Computed values

Compound & Space group & Case & expt. & Method & Remark & Result \\
\hline
zinc telluride (ZnTe) & F$\bar{4}$3m & free carriers (electrons) & - & HSE06 + spin-orbit coupling & - & thermoelectric power (TEP) at 900 K with doping of 1e+18 per cubic centimetre -419 μV K⁻¹; thermoelectric power (TEP) at 900 K with doping of 1e+19 per cubic centimetre -246 μV K⁻¹; thermoelectric power (TEP) at 900 K with doping of 1e+20 per cubic centimetre -179 μV K⁻¹ \\
PdNi$_{2}$Sn & P4/mmm & point defect $\mathrm{Cd_{Pd}}$, 1 in 8 & - & r²SCAN & - & energy of substitution 1.0 eV \\
Zr$_{4}$AgAuC$_{2}$ & Amm2 & - & - & r²SCAN & - & mean Bader basin volume V$_{Bader}$ of Zr 14.2 Å3; mean Bader basin volume V$_{Bader}$ of Ag 22.4 Å3; mean Bader basin volume V$_{Bader}$ of Au 25.6 Å3; mean Bader basin volume V$_{Bader}$ of C 14.6 Å3 \\
Zr$_{4}$AuC$_{2}$Sb & P$\bar{6}$m2 & - & - & r²SCAN & - & optical dielectric constant (real part, 633 nm) -2.1; imaginary relative permittivity (2nk) at 633 nm 16 \\
LuSeF & Cmcm & - & - & PET-MAD-S 1.6 (machine-learned potential) & - & mean atomic volume 20 Å³/atom \\
SrAl2H2 & P-3m1 & - & - & r²SCAN & - & density 2.82 g/cc; formation energy with respect to competing phases 29 meV atom⁻¹; atomization energy per atom 3.10 eV/atom; density of states at the Fermi level 0.05 per eV per atom \\
Mo3Os2C & P4132 & (310) surface & - & r²SCAN & - & WF 4.6 eV \\
Al$_{8}$PAs$_{3}$Sb$_{4}$ & R3m & - & - & HSE & - & calculated band gap 1.1 eV \\
titanite-type CaSi2O5 & C2/c & - & bulk modulus = 178.2 GPa (titanite A2/a, isothermal, A2/a phase stable above about 0.2 GPa, K' fixed at 4, high-pressure X-ray diffraction) & r²SCAN & - & modulus of rigidity (G) 76.5 GPa; E 201 GPa; Poisson's ratio 0.32; density 3.64 g/cc; bulk modulus under hydrostatic loading 175 GPa; elastic anisotropy (universal index) 4.3 \\
Sc$_{3}$GaSe$_{4}$Te$_{2}$ & C2 & - & - & GGA-PBEsol & doubtful: the gap is so narrow that the bands may be crossed or inverted & calculated band gap 0.1 eV \\
body-centered cubic Li(110) deposited on α-W(111), fit 4 & - & - & - & r²SCAN+rVV10 & - & work per unit area to separate the interface into two free surfaces 2.51 J/m2; shortest nearest-neighbor distance across the interface 2.69 Å; Φ(Li) − Φ(W) -1.03 eV \\
TlCoGaF$_{6}$ & C2 & - & - & r²SCAN+U & - & Bader partial charge averaged over Tl sites 0.93 e; Bader partial charge averaged over Co sites 1.54 e; Bader partial charge averaged over Ga sites 2.18 e; Bader partial charge averaged over F sites -0.78 e \\
NbPt$_{2}$Al$_{3}$ & P4/mmm & - & - & PET-OMat-S (machine-learned potential) & - & bulk modulus K 164 GPa \\
LiBaBiS$_{3}$ & Pnma & - & - & r²SCAN & - & electron effective mass along [100] 0.17 mₑ; effective electron mass in the b direction 0.49 mₑ; m$_{e}$*[001] 8.3 mₑ \\
rosenhahnite (Ca$_{3}$Si$_{3}$O$_{8}$(OH)$_{2}$) & - & - & - & r²SCAN & - & mean Bader basin volume V$_{Bader}$ of Ca 12.0 Å3; mean Bader basin volume V$_{Bader}$ of H 1.3 Å3; mean Bader basin volume V$_{Bader}$ of Si 2.8 Å3; mean Bader basin volume V$_{Bader}$ of O 16.2 Å3 \\
MnAl$_{2}$ & C2/c & - & - & r²SCAN & - & density 4.27 g/cc; formation energy with respect to competing phases 32 meV atom⁻¹; atomization energy per atom 3.70 eV/atom; density of states at the Fermi level 0.34 per eV per atom \\
La$_{2}$PdCu$_{2}$ & C2/m & - & - & r²SCAN & - & absorption cross section per unit volume of a small sphere in water from 400 to 700 nm 22 μm²/μm³; absorption cross section per unit volume of a small sphere in water from 700 to 1350 nm 5.2 μm²/μm³ \\
NiAs-type titanium monoantimonide & P6$_{3}$/mmc & - & - & r²SCAN & - & electronic density of states near the Fermi level (within about 0.2 eV) 0.766 states/eV per atom \\
BaFe8As4 & I4/m & - & - & r²SCAN & - & absolute value of the nuclear quadrupole coupling constant of arsenic 36.5 MHz; max. NQR freq. (As) 20.3 MHz \\
PbSn & R-3m & -3% uniaxial strain along [1-100] & - & r²SCAN & - & lattice constant c 47.12 Å; density 7.072 g/cc; mean distance to the closest neighbouring atom 2.891 Å; smallest first-neighbour distance of tin 2.840 Å; maximum first-shell bond length around tin 2.925 Å; mean transverse normal strain 0.934 % \\
spinel Y2MgS4 & Fd-3m & - & - & r²SCAN & - & electron polaron coupling constant α 1.45; polaron binding energy for electrons 62 meV; e⁻ polaron eff. mass 0.60 mₑ; Fröhlich polaron coupling constant for holes 2.27; polaron binding energy for holes 99 meV; effective mass of the hole polaron 2.1 mₑ \\
Cd$_{5}$S$_{4}$Te & R3m & - & - & MACE-MPA-0 (machine-learned potential) & - & mean atomic volume 28 Å³/atom \\
InTiF5 & Imm2 & (010) surface, 4.5 Å film & - & r²SCAN & doubtful: it includes the strain energy of another functional's geometry & E$_{surf}$ 0.2 J/m2 \\
VTe$_{3}$ & Cmcm & - & - & r²SCAN+rVV10 & - & DOS at the Fermi level 0.38 per eV per atom \\
Y$_{4}$Au$_{3}$Ga & Pmm2 & - & - & r²SCAN & metallic, and in good metals electrons carry most of the heat & Pugh ratio (K/G) 3.88; speed of sound (longitudinal) 3.58 km s⁻¹; S-wave velocity V$_{S}$ 1.57 km s⁻¹; average elastic wave velocity v$_{m}$ 1.77 km s⁻¹; Debye temperature (Θ$_{D}$) 183 K; minimum lattice thermal conductivity κ$_{min}$ 0.45 W m⁻¹ K⁻¹ \\
LaAgTe$_{2}$ & P2$_{1}$/c & - & - & r²SCAN+rVV10 & - & energy separation ΔE to the next valence band 0.02 eV \\
CsCl-type YCu & - & - & formation enthalpy = -39 kJ/mol & r²SCANh & - & E$_{f}$ -0.2 eV/atom \\
YSi & Cmcm & - & - & r²SCAN & - & elastic stiffness C44 76.5 GPa; elastic stiffness C55 85.6 GPa; elastic stiffness C66 68.6 GPa \\
hafnium molybdate (HfMo$_{2}$O$_{8}$) & P$\bar{3}$1c & point defect $\mathrm{H_{i}}$, in the growth that favours it most & - & r²SCAN+rVV10 with HSE06 band edges & - & formation energy (charge +1, Fermi level at VBM) -2.51 eV; formation energy (charge 0, Fermi level at VBM) 1.31 eV; formation energy (charge -1, Fermi level at VBM) 6.00 eV; formation energy (charge -2, Fermi level at VBM) 10.84 eV \\
HfZrAuZn & P4mm & - & - & PET-OMat-S (machine-learned potential) & - & mean atomic volume 19 Å³/atom \\
MoRhIr$_{4}$ & Cmmm & - & - & r²SCAN & - & colour parameter L* 88; colour parameter a* 0.00; b* (CIELAB color) 1; CIE 1976 a,b chroma 1 \\
BaAgAs & P$\bar{6}$m2 & - & - & r²SCAN+rVV10 & - & Bader partial charge averaged over Ba sites 1.33 e; Bader partial charge averaged over Ag sites -0.24 e; Bader partial charge averaged over As sites -1.09 e \\